* Al8Fe4U (I4/mmm): MACE-MPA-0 (machine-learned potential) volume 14.6 Å³ per atom
* VAg3Se3S (R3m): r2SCAN and r2SCAN+rVV10 (remark: signs depend on the cell's orientation) ions' part of the Pockels coefficient (r13) 0.28 pm/V, ions' part of the Pockels coefficient (r33) -0.18 pm/V, ions' part of the Pockels coefficient (r51) -0.08 pm/V, ions' part of the Pockels coefficient (r22) 0.10 pm/V
* bismuth antimonide (Imm2): r2SCAN+rVV10 states at the Fermi level per eV per atom of its element (Bi 6s) 0.005, states at the Fermi level per eV per atom of its element (Bi 6p) 0.012, states at the Fermi level per eV per atom of its element (Sb 5s) 0.001, states at the Fermi level per eV per atom of its element (Sb 5p) 0.039
* Sn2MnS4 (Imma), S vacancy migration, path: the easiest: r2SCAN on a learned potential's paths migration barrier 0.43 eV
* Bi4RhNi2 (C2/m): r²SCAN elastic constant (C11) 122 GPa, elastic constant (C12) 62.9 GPa, elastic constant (C13) 42.4 GPa, elastic constant (C22) 136 GPa, elastic constant (C23) 68.3 GPa, elastic constant (C33) 138 GPa
* VMo2TiSi4 (Pmm2): PET-MAD-S 1.6 (machine-learned potential) shear modulus (Hill average) 80.65 GPa, Young's modulus (Hill average) 209.5 GPa, Poisson's ratio (Hill average) 0.299, longitudinal speed of sound in a polycrystal 6.875 km/s, transverse speed of sound in a polycrystal 3.683 km/s, elastic Debye temperature 507.3 K
* YPd3O6 (Cmmm): r²SCAN largest spin moment within a sphere 0.20 μB, best other order less best altermagnet -3.1 meV per magnetic atom
* Ba3In2As4O16 (P2_1/c): r²SCAN nearest neighbours (As–O) 1.67 Å, nearest neighbours (In–O) 2.15 Å, nearest neighbours (Ba–O) 2.61 Å
* PdK2H4 (I4/mmm), valence-band holes: HSE06 + spin-orbit coupling (remark: The holes are so heavy that they may hop rather than move in bands, which the calculation assumes) Seebeck coefficient at 600 K (doping 1e+18 per cm³) 832 μV/K, Seebeck coefficient at 600 K (doping 1e+19 per cm³) 634 μV/K, Seebeck coefficient at 600 K (doping 1e+20 per cm³) 435 μV/K, Seebeck coefficient at 600 K (doping 1e+21 per cm³) 236 μV/K
* NiAl (C2/m), (001) in-plane biaxial strain of +3%: GGA-PBEsol density of states within about 0.2 eV of the Fermi level 0.458 states/eV per atom, energy relative to the unstrained cell 20.34 meV/atom, mean in-plane stress, positive in tension 8.255 GPa
* SnGa3Ni4Sr2 (P-4m2): r²SCAN volume 18.4 Å³ per atom
* CmOBr (P4/nmm): r2SCAN+rVV10 volume 20.4 Å³ per atom
* BiRuO5 (P1), (001) surface, ending in O over O and O, from the bulk band edges: HSE06 surface ionization energy 7.86 eV
* GaYBa2S5 (Cmc2_1): r2SCAN and r2SCAN+rVV10 electronic permittivity 5.12, ionic permittivity 6.72, refractive index 2.26, birefringence 0.102, reflectance below the gap 0.150, electronic polarisability 32.3 Å³ per formula unit
* YxBi1−xVO4 (x = 0.875) (I4_1/amd), random-alloy phase: HSE06 computed band gap with spin-orbit coupling 4.24 eV
* Ca3Te2S (P-3m1), at 300 K: r2SCAN+rVV10 frequency below which heat is carried (50%) 52 cm-1, frequency below which heat is carried (90%) 144 cm-1
* ZnBaSi (P6_3/mmc): HISS volume 27.0 Å³ per atom [experimental value: volume = 26.90 Å³/atom (diffraction)]
* Ba2(C3O3N3)(OCN) (P-1): r²SCAN mean phonon frequency (Ba) 94 cm-1, mean phonon frequency (C) 951 cm-1, mean phonon frequency (O) 485 cm-1, mean phonon frequency (N) 664 cm-1
* Cu3GeO10P2 (P2_1/m): r²SCAN largest spin moment within a sphere 0.70 μB, best other order less best altermagnet -5.9 meV per magnetic atom
* stannite Cu2CdGeSe4 (I-42m), -1% biaxial strain in the (001) plane: r²SCAN volume 23.0 Å³ per atom
* BaSrSi2 (Pmc21): r²SCAN quadrupole coupling size (Sr) 42.1 MHz, highest NQR line (Sr) 6.99 MHz
* RhCo2 (Cm): r²SCAN net magnetic moment 1.53 μB per atom
* Pu2Na3SbTe6 (C2/m): r2SCAN+rVV10 shifted to the HSE06 gap computed onset above band gap 0.17 eV, onset of direct absorption at 10 per μm 2.31 eV, direct absorption at 589 nm 1.6 per μm, efficiency of an ideal solar cell 0.5 μm thick by direct absorption 19.6 %
* InNi3 (I4/mmm): r²SCAN net magnetic moment 0.00 μB per atom